First-principles data

crystal; symmetry; case; theory; remark; result; experiment
C12H14N2O2S; P21; -; HSE06; -; calculated band gap 4.69 eV; -
PaRb2S3; C2/m; -; HSE06; -; calculated band gap 2.45 eV; -
PuAgH2Cl8; P-1; -; r2SCAN+rVV10; -; "on-site magnetic moment m_Ag -0.34 μ_B; on-site magnetic moment m_Pu 3.81 μ_B"; -
Fm-3m Li2Se(110) on Cm InGa3N4(010) [wurtzite (11-20)]; -; -; r2SCAN+rVV10 with HSE06 band edges; -; "valence band offset ΔEv (positive if lower in the substrate) -0.26 eV; conduction band offset ΔEc (positive if lower in the substrate) 1.23 eV"; -
Pt; Fm-3m; -; r²SCAN; -; average Bader volume of Pt 15.3 Å^3; -
V2SnSrO8; P-3m1; -; r²SCAN; -; "E above hull 33 meV/atom; cohesive energy (E_coh) 5.65 eV/atom; D_calc 3.93 g cm⁻³; formation energy E_f calculated with spin–orbit coupling (SOC) -2.559 eV/atom"; -
Sc4SiAsTe2; P2/m; -; r²SCAN; -; "interband ε2 at 3 eV 10; interband ε2 at 5 eV 8.2"; -
Sn4Pt2Ca3; C2/m; 119Sn Mössbauer spectrum; r²SCAN; -; average isomer shift relative to CaSnO3 or SnO2 1.95 mm/s; -
Cu6PS5Br; R3c; -; r²SCAN; -; volume per atom 17.3 Å³/atom; Cu6PS5Br (Cc): volume = 17.41 Å³/atom (diffraction)
UCa2Cs2S6; C2/m; -; r2SCAN+rVV10 shifted to the HSE06 gap; -; "calculated energy difference ΔE (absorption onset minus band gap) 0.40 eV; direct-transition absorption onset at α = 10 × 10⁴ cm⁻¹ 3.03 eV; direct absorption coefficient at 589 nm 0.00 per μm; ideal PCE at 0.5 μm absorber thickness (direct transitions only) 6.9 %"; -
MgPd9Ga2; P4/mmm; -; r²SCAN; -; "average Bader volume of Mg 5.4 Å^3; average Bader volume of Pd 16.5 Å^3; average Bader volume of Ga 11.9 Å^3"; -
BaGe/Ge(110) interface; -; -; r2SCAN with HSE06 band edges; -; "n-type SBH 0.438 eV; p-type SBH 0.214 eV"; -
Mg2Cd2Te3Se; P-4m2; -; DD-r2SCANH with spin-orbit coupling; -; calculated band gap 2.34 eV; -
P6/mmm LaZn5(10-10) on P-3m1 MgBr2(0001), fit 2; -; -; r2SCAN+rVV10; this method failed a lab check: work of separation; work of separation W_sep 0.261 J m-2; -
NaBaCeCl6; P-31c; -; r2SCAN+U; -; "E above hull 55 meV/atom; D_calc 2.90 g cm⁻³"; -
Sr2ZrNbO6; Fm-3m; -; r²SCAN; -; "average Bader volume of Sr 17.1 Å^3; average Bader volume of Zr 10.0 Å^3; average Bader volume of Nb 9.4 Å^3; average Bader volume of O 13.9 Å^3"; -
Ag2ZnSnTe3S; Cm; -; HSE06 + SOC; -; "σ/τ (undoped, 300 K) 0.00040 ×10¹⁸ per Ω m s; σ/τ (undoped, 600 K) 0.057 ×10¹⁸ per Ω m s; σ/τ (undoped, 900 K) 0.42 ×10¹⁸ per Ω m s"; -
In4Ag2EuNa; Amm2; -; r²SCAN; -; volume per atom 24.4 Å³/atom; -
4Hc-TaSe2; -; Na_Ta defect (site 1 of 2), 1 in 12; r²SCAN; doubtful: it includes the strain energy of another functional's geometry; energy of substitution 1.86 eV; -
Mg(0001) on B-ended MgB2(0001) (aluminium diboride structure); -; -; r2SCAN+rVV10; -; "work of separation W_sep 4.03 J m-2; work of adhesion (limited to the metal's work of cohesion) 1.33 J m-2; contact angle θ 0 degrees; metal–substrate distance 1.63 angstrom"; -
Cr3K2As3; Amm2; -; r²SCAN; -; magnetization M 0.33 μB per atom; -
SnCoMg; P4/nmm; -; r²SCAN; -; "shear modulus of elasticity 30.8 GPa; elastic modulus 80.1 GPa; Poisson's ratio 0.30; D_calc 6.03 g cm⁻³; bulk modulus B 67.0 GPa; universal anisotropy 2.0"; -
In3Nb2Zr4C3; C2/c; -; r²SCAN; -; "Zr 4d orbital occupancy per atom 2.9; occupied Zr 4d band center relative to the Fermi level -2.68 eV; Nb 4d orbital occupancy per atom 4.0; occupied Nb 4d band center relative to the Fermi level -2.81 eV; In 5s orbital occupancy per atom 1.2; occupied In 5s band center relative to the Fermi level -5.54 eV"; -
Si–Ca–Ba–O glass (22.2 at.% Si, 9.3 at.% Ca, 7.4 at.% Ba and 61.1 at.% O); -; -; r2SCAN+rVV10; "a learned potential made the glass; this method failed its lab check; its conductivities tend to be low"; "κAF at 100 K 0.363 W/(m K); κAF at 150 K 0.474 W/(m K); κAF at 200 K 0.546 W/(m K); κAF at 250 K 0.597 W/(m K); κAF at 400 K 0.684 W/(m K); κAF at 500 K 0.715 W/(m K)"; -